- LaReSi₂ in Cmcm: SevenNet-0 (machine-learned potential) shear modulus (Hill average) 27.94 GPa, Young's modulus (Hill average) 77.00 GPa, Poisson's ratio (Hill average) 0.378, longitudinal speed of sound in a polycrystal 4.205 km/s, transverse speed of sound in a polycrystal 1.864 km/s, elastic Debye temperature 231.9 K
- TiWCr₂N₂ in P4mm: PET-OMat-S (machine-learned potential) shear modulus (Hill average) 150.4 GPa, Young's modulus (Hill average) 384.8 GPa, elastic constant C11 477.6 GPa, elastic constant C12 261.6 GPa, elastic constant C13 156.1 GPa, elastic constant C33 512.2 GPa
- Cs3K3Sb2 in R-3m: MACE-MPA-0 (machine-learned potential) shear modulus (Hill average) 2.08 GPa, Young's modulus (Hill average) 5.68 GPa, elastic constant C11 10.68 GPa, elastic constant C12 5.23 GPa, elastic constant C13 3.66 GPa, elastic constant C33 18.09 GPa
- Ga₂PSb in Pmn2₁: DFT-PBEsol shear modulus (Hill average) 38.16 GPa, Young's modulus (Hill average) 95.55 GPa, Poisson's ratio (Hill average) 0.252, Vickers hardness (empirical estimate) 5.761 GPa, longitudinal speed of sound in a polycrystal 4.767 km/s, transverse speed of sound in a polycrystal 2.744 km/s
- AlB₃P₃As in Pm: SevenNet-l3i5 (machine-learned potential) shear modulus (Hill average) 72.34 GPa, Young's modulus (Hill average) 182.3 GPa, Poisson's ratio (Hill average) 0.260, Vickers hardness (empirical estimate) 10.92 GPa, longitudinal speed of sound in a polycrystal 8.131 km/s, transverse speed of sound in a polycrystal 4.631 km/s
- Ba₂SiSSe₃ in P2₁/m: DFT-PBEsol shear modulus (Hill average) 11.98 GPa, Young's modulus (Hill average) 31.43 GPa, Poisson's ratio (Hill average) 0.312
- Y₂Al₃BN₆ in R3: PET-OMat-S (machine-learned potential) shear modulus (Hill average) 42.94 GPa, Young's modulus (Hill average) 116.0 GPa, elastic constant C11 246.3 GPa, elastic constant C12 106.6 GPa, elastic constant C13 89.24 GPa, elastic constant C33 146.8 GPa
- TaPd₃ in Pmmn: MACE-MPA-0 (machine-learned potential) shear modulus (Hill average) 75.09 GPa, Young's modulus (Hill average) 200.3 GPa, highest zone-centre vibration of the computed cell 197.3 cm⁻¹, Poisson's ratio (Hill average) 0.333, longitudinal speed of sound in a polycrystal 4.739 km/s, transverse speed of sound in a polycrystal 2.369 km/s
- HfMoCN in P31m: MACE-MPA-0 (machine-learned potential) shear modulus (Hill average) 56.02 GPa, Young's modulus (Hill average) 153.4 GPa, elastic constant C11 277.8 GPa, elastic constant C12 179.4 GPa, elastic constant C13 124.1 GPa, elastic constant C33 347.4 GPa
- cubic SrF₂, Pnma symmetry before optimization: PET-OMAD-S (machine-learned potential) shear modulus (Hill average) 35.64 GPa, Young's modulus (Hill average) 92.16 GPa, Poisson's ratio (Hill average) 0.293, longitudinal speed of sound in a polycrystal 5.276 km/s, transverse speed of sound in a polycrystal 2.855 km/s, elastic Debye temperature 377.2 K; vs lab value: shear modulus 34.95 GPa (fluorite, 298 K, Hill average of single-crystal constants, ultrasonic pulse), Young's modulus 85 GPa (single crystal), Poisson's ratio 0.29, longitudinal speed of sound 5.208 km/s (fluorite, 300 K, Hill average of single-crystal constants, ultrasonic pulse), transverse speed of sound 2.852 km/s (260 K, Hill average of single-crystal elastic constants), Debye temperature 380 K (from elastic constants, ultrasonic elastic constants at low temperature)
- In₂Al₃As₄Sb in R3m: PET-OMAD-S (machine-learned potential) shear modulus (Hill average) 27.88 GPa, Young's modulus (Hill average) 71.98 GPa, elastic constant C11 99.54 GPa, elastic constant C12 38.72 GPa, elastic constant C13 32.28 GPa, elastic constant C33 110.3 GPa
- alpha-AgGaO2 in R-3m: DFT (LDA) shear modulus (Hill average) 53.76 GPa, Young's modulus (Hill average) 146.0 GPa, elastic constant C11 264.5 GPa, elastic constant C12 98.53 GPa, elastic constant C13 94.62 GPa
- Sc2In3N5 in Imm2: DFT-PBEsol shear modulus (Hill average) 47.34 GPa, Young's modulus (Hill average) 127.7 GPa, Poisson's ratio (Hill average) 0.348, longitudinal speed of sound in a polycrystal 6.021 km/s, transverse speed of sound in a polycrystal 2.904 km/s
- Sn₄Se₂STe in Cmmm: DFT-PBEsol shear modulus (Hill average) 29.54 GPa, Young's modulus (Hill average) 74.95 GPa, Poisson's ratio (Hill average) 0.269, longitudinal speed of sound in a polycrystal 3.892 km/s, transverse speed of sound in a polycrystal 2.188 km/s, elastic Debye temperature 242.6 K
- AcZn₂VN₄ in I4̄2m: SevenNet-0 (machine-learned potential) shear modulus (Hill average) 38.26 GPa, Young's modulus (Hill average) 103.8 GPa, elastic constant C11 199.8 GPa, elastic constant C12 106.8 GPa, elastic constant C13 97.54 GPa, elastic constant C33 126.0 GPa
- VMoF₆ in R3̄: PET-OMat-S (machine-learned potential) shear modulus (Hill average) 20.04 GPa, Young's modulus (Hill average) 40.88 GPa, elastic constant C11 40.18 GPa, elastic constant C12 -19.16 GPa, elastic constant C13 18.28 GPa, elastic constant C33 61.08 GPa